Calculated properties

crystal & symmetry & case & theory & remark & result & experiment \\
\hline
Pb$_{4}$SbBr$_{5}$ & C2/m, #12 & - & HSE & - & calculated electronic band gap 1.5 eV & - \\
BaMg$_{2}$ZnSi & I4mm, #107 & - & r²SCAN & - & mean atoms-in-molecules (AIM) basin volume for Ba 28.1 Å³; mean atoms-in-molecules (AIM) basin volume for Mg 9.5 Å³; mean atoms-in-molecules (AIM) basin volume for Zn 36.3 Å³; mean atoms-in-molecules (AIM) basin volume for Si 41.0 Å³ & - \\
Ag2SnTe2S & Cmc21 & - & r2SCAN+rVV10 & - & electron band mass 0.09 m_e & - \\
Al2SbAs & I-42d & interstitial H & r2SCAN+rVV10 with HSE06 band edges & - & (1+/1-) level relative to the valence band maximum 0.66 eV; (1+/1-) level's depth below the conduction band minimum 1.17 eV & - \\
V2WO8 & Cm & N on O's site, site 2a at 0.9 0 0.11 & HSE & - & (0/1-) level relative to the valence band maximum 1.77 eV; (0/1-) level's depth below the conduction band minimum 0.90 eV & - \\
zinc-blende gallium(III) arsenide & - & H at an interstitial site neighboring a Mg substitutional on Ga & HSE & - & metastable (1-/2-) level relative to the valence band maximum 0.67 eV; metastable (1-/2-) level's depth below the conduction band minimum 0.68 eV & - \\
CaPb3F8 & Pm-3m & - & r²SCAN & - & highest Γ-point phonon frequency of the simulation cell 351.4 cm-1; ΔE$_{mix}$ vs. Fm-3m CaF$_{2}$ and Fm-3m PbF$_{2}$ 13.75 meV/atom & - \\
Bi$_{5}$SbS$_{4}$Te$_{5}$ & P3m1, #156 & N substitutional on S (site 1 of 4), 1 in 12 & HSE06+D3(BJ) & - & calculated width of the largest electronic gap close to E$_{F}$ 0.782 eV; calculated E$_{LUMO}$ − E$_{HOMO}$ 0.000 eV & - \\
C$_{16}$H$_{14}$N$_{4}$O$_{5}$ & P-1, #2 & - & r2SCAN+SOC & - & valence-band spin-splitting energy 0.00 meV; linear-in-k valence-band spin-splitting parameter 0.00 eV Å; spin splitting of the conduction band 0.00 meV; k-linear conduction-band spin-splitting coefficient 0.00 eV Å & - \\
tr6-calcium disilicide & - & - & HSE06+SOC & - & 300 K intrinsic carrier concentration 8.9e+20 per cm³; 600 K intrinsic carrier concentration 9e+20 per cm³; 900 K intrinsic carrier concentration 9.2e+20 per cm³ & - \\
Ti$_{3}$Au & P4/mmm, #123 & on the lattice of Zr3Au & r²SCAN & - & average nearest-neighbor distance 3.063 Å; mean bond length between the Ti site and its 12 nearest neighbours 3.138 Å & - \\
rhombohedral dysprosium oxyfluoride & - & F self-interstitial & HSE & 4f levels left out & (1+/1-) level relative to the valence band maximum 1.68 eV; (1+/1-) level's depth below the conduction band minimum 4.98 eV & - \\
PF5 & I4/m & - & r2SCAN+rVV10 & - & bulk elastic modulus 26 GPa & - \\
SrNi2B2 & Cmcm & - & r²SCAN & - & R at λ = 450 nm 41 %; R at λ = 550 nm 44 %; R at λ = 633 nm 37 %; R at λ = 650 nm 35 % & - \\
cubic TaN (100)/BaSe$_{3}$ (100) & - & - & r2SCAN+rVV10 & this method failed a lab check: work of separation & work of separation per unit area 1.60 J/m² & - \\
ordered Ga$_{0.5}$Al$_{0.5}$P & P-4m2, #115 & - & r²SCAN & signs depend on the cell's orientation & piezoelectric coefficient e15 0.07 C/m2; piezoelectric coefficient e31 0.06 C/m2 & - \\
FrRbVS$_{3}$ & C2/m, #12 & - & r2SCAN+rVV10 & - & energy above the convex hull 0.0 meV/atom; calculated density 3.97 g/cm3; formation energy with SOC -1.395 eV atom⁻¹ & - \\
Ba$_{3}$Ca$_{2}$Si$_{2}$N$_{6}$ & C2/c, #15 & vacant Ca site, in the growth that favours it most & r2SCAN with HSE06 band edges & - & defect formation energy ΔH$_{D}$,q (q = +4, E$_{F}$ = E$_{V}$) 2.67 eV; defect formation energy ΔH$_{D}$,q (q = +2, E$_{F}$ = E$_{V}$) 3.27 eV; defect formation energy ΔH$_{D}$,q (q = -1, E$_{F}$ = E$_{V}$) 4.50 eV; defect formation energy ΔH$_{D}$,q (q = -2, E$_{F}$ = E$_{V}$) 5.44 eV & - \\
LaY$_{2}$Mg$_{3}$Ir$_{3}$ & Amm2, #38 & - & r²SCAN & - & number of electrons in occupied 5d states per La atom 2.5; barycentre of the filled part of the La 5d band referenced to the Fermi energy -2.63 eV; number of electrons in occupied 4f states per La atom 0.2; barycentre of the filled part of the La 4f band referenced to the Fermi energy -1.90 eV; number of electrons in occupied 4d states per Y atom 2.1; barycentre of the filled part of the Y 4d band referenced to the Fermi energy -2.54 eV & - \\
cobalt phosphosulfide & Pmn2$_{1}$, #31 & +2% uniaxial strain along [100] & HSE & - & volume per atom 13 Å³/atom & - \\
PtAl$_{4}$Si & P4/mmm, #123 & neutral vacant Pt site, 24-atom cell & HSE12s & - & electronic density of states near the Fermi level (within about 0.4 eV) 0.311 states/eV per atom & - \\
Sr$_{5}$In$_{2}$As$_{6}$ & Pbam, #55 & - & r2SCAN+rVV10 & - & nearest-neighbour spacing d(As–As) 2.51 Å; distance between the nearest indium and arsenic atoms 2.65 Å; distance between the nearest strontium and arsenic atoms 3.15 Å & - \\
ZrAl$_{3}$ (001)/Pd$_{7}$Se$_{4}$ (010) & - & - & r2SCAN+rVV10 & - & work of separation per unit area 3.21 J/m²; smallest cross-interface atomic separation 2.39 Å; contact potential difference (CPD) -0.89 eV & - \\
TaB3 & C2/m & - & GGA-PBEsol & - & lowest q = 0 optical phonon frequency ν$_{opt}$ (minus sign if imaginary) 140.8 cm-1; λ$_{e}$-ph 0.351; electron mean free path λ (300 K) 12.17 nm & - \\
CoPt$_{7}$ & Fm-3m, #225 & spins alternating (111) planes & TM & - & electronic density of states near the Fermi level (within about 0.4 eV) 1.093 states/eV per atom; max. atomic spin moment m$_{s}$ 2.191 μ_B & - \\
BaAg$_{2}$Hg$_{2}$O$_{4}$ & P4/nbm, #125 & - & r²SCAN & - & volume per atom 18 Å³/atom & volume = 18.11 Å³/atom (diffraction) \\
In4Se3 & Pnnm & temperature: 600, carriers: electrons, doping: 19 & AMSET, without screening, in r2SCAN with spin-orbit coupling & - & electron mobility at 600 K (AMSET) 102 cm²/(V s); S (AMSET, n$_{e}$ = 10¹⁹ cm⁻³, T = 600 K) -198 μV/K; AMSET-calculated power factor (PF) at 600 K, maximised over electron concentration 8.5 μW/(cm K²) & - \\
Y$_{8}$Zn$_{2}$S & C2/m, #12 & - & r²SCAN & - & number of interstitial electrons per formula unit 0.07 & - \\
C$_{13}$H$_{10}$Ag$_{3}$As$_{2}$NO$_{5}$ & P-1, #2 & - & r2SCAN+rVV10 & - & energy above the convex hull 316 meV/atom; E$_{coh}$ 4.82 eV atom⁻¹; calculated density 3.10 g/cm3 & - \\
Ag3Sc(AsO4)2 & C2/m & - & r2SCAN+SOC & The undoped crystal's own electrons and holes change the coefficient by 10 μV/K or more up to 10¹⁸ per cm³ at 900 K, and the second set's often at heavier doping and lower temperature too. Those values hang on the gap, and on giving electrons and holes the same relaxation time. r2SCAN usually makes a gap too narrow. HSE06 gives these bands a gap of 2.61 eV; The holes are so heavy that they may hop rather than move in bands, which the calculation assumes & thermoelectric power of the undoped crystal at 900 K with density-of-states scattering -743 μV/K & - \\
Cs$_{2}$KInAs$_{2}$ & Ibam, #72 & - & r2SCAN+rVV10 & - & distance between the nearest indium and arsenic atoms 2.74 Å; distance between the nearest potassium and arsenic atoms 3.28 Å; distance between the nearest cesium and arsenic atoms 3.62 Å & - \\
CdPb$_{4}$Te$_{2}$Se$_{3}$ & Cm, #8 & - & GFN1-xTB (tight binding) & - & volume per atom 28 Å³/atom & - \\